First-principles data

crystal & symmetry & system & theory & result & experimental value \\
\hline
GaAl2PSb2 & Cm & - & DFT (r2SCAN) & me* 0.25 m_0 & - \\
hexagonal GdMgAg & P6̄2m & - & DFT (PBE) & bulk modulus B 52 GPa & - \\
tetragonal ordered In₀.₂₅Ga₀.₇₅P & P4̄m2 & - & PET-OMAD-S (machine-learned potential) & formation energy per atom -0.34 eV atom⁻¹ & - \\
AgCo3CrSe5 & Cm & - & DFT (r2SCAN) & computed minimum direct band gap 0.78 eV & - \\
tetragonal Pb₃Hf₂O₇ & I4/mmm & - & HSE06+D3 & computed band-gap energy 3.04 eV & - \\
cubic LiRuGa₂ & Fm3̄m & - & DFT (r2SCAN) & volume per atom 13.5 Å³ per atom & volume 14.03 Å³/atom (diffraction) \\
GaBAsSb & R3m & +2.4% biaxial strain in the (0001) plane & DFT (PBEsol) & ε⊥ (normal to the (0001) plane) -0.754 % & - \\
CsMgP & P4/nmm & - & hybrid DFT (HSE06) & computed minimum direct band gap 2.01 eV & - \\
hcp Li & P63/mmc & - & PET-OMAD-S (machine-learned potential) & Hill-averaged shear modulus GH 4.49 GPa; Hill Young's modulus EH 12.07 GPa; elastic stiffness constant C11 18.71 GPa; elastic stiffness constant C12 13.20 GPa; elastic stiffness constant C13 6.33 GPa; elastic stiffness constant C33 26.61 GPa & Li (bcc, Im-3m): shear modulus 4.3 GPa, Young's modulus 11.7 GPa \\
Mn2Co4SnSb & P4/mmm & transition: Curie & PBE linear response, Monte Carlo & TC (linear response) 1015 K & - \\
monoclinic ZnZrNb₂O₈ & P2 & - & r2SCAN+rVV10 & volume per atom 11.5 Å³ per atom & - \\
MoAlB MAB phase & - & - & linear response in r2SCAN & electron-phonon coupling strength 0.22 & - \\
tetragonal ZrMnAl₂ & P4/mmm & no spin & DFT (r2SCAN) & ρ_calc 5.35 g/cm^3; atomization energy per atom 4.17 eV atom⁻¹; density of states at the Fermi level 1.304 per eV per atom & - \\
hexagonal ScAuGe & P6₃mc & at 2.5 GPa & DFT (PBEsol) & intraband plasma frequency ωp (isotropic average) 1.589 eV; ab-plane unscreened plasma frequency 1.752 eV; bare c-axis plasma frequency ωp,c 1.198 eV; (ρλ)_avg over directions 69.69 10⁻¹⁶ Ω m²; ab-plane ρ × λ 70.76 10⁻¹⁶ Ω m²; bulk resistivity × MFP, c direction 67.64 10⁻¹⁶ Ω m² & - \\
trigonal MgCd₂As₂ & P3̄m1 & - & hybrid DFT (HSE06) & computed band-gap energy 0.52 eV & - \\
rhombohedral ScInO₃ & R32 & at 2 GPa & optB88-vdW & computed band-gap energy 3.02 eV & - \\
beta-cristobalite SiO2 & I-42d & +2% biaxial strain in the (001) plane & DFT (PBEsol) & ε⊥ (normal to the (001) plane) -0.628 % & - \\
orthorhombic MgZrGe & Pnma & - & DFT (r2SCAN) & volume per atom 18.9 Å³ per atom & - \\
cubic TaPtAl & F4̄3m & - & hybrid DFT (HSE06) & computed minimum direct band gap 1.20 eV; ρ_calc 12.25 g/cm^3 & - \\
trigonal WNb₂ & P3̄m1 & - & DFT (PBEsol) & ρ(300 K) 9.2 μΩ-cm & - \\
rhombohedral CoNiSi₄(112̄0) surface & R3̄m & 3.7 Å film & DFT (LDA) & work function φ 4.93 eV & - \\
hcp Cd & - & +1.6% uniaxial strain along [0001] & PET-OMat-S (machine-learned potential) & lowest q = 0 optical phonon frequency ν_opt (minus sign if imaginary) 28.27 1/cm & - \\
fluorite-type CoSi₂ & Fm3̄m & - & DFT (PBEsol) & lowest q = 0 optical phonon frequency ν_opt (minus sign if imaginary) 340.1 1/cm; total EPC strength λ 0.377; electron MFP at 300 K 10.82 nm & - \\
trigonal CuCdTeI & P3m1 & - & r2SCAN with spin-orbit coupling & Eg (r2SCAN+SOC) 1.09 eV & - \\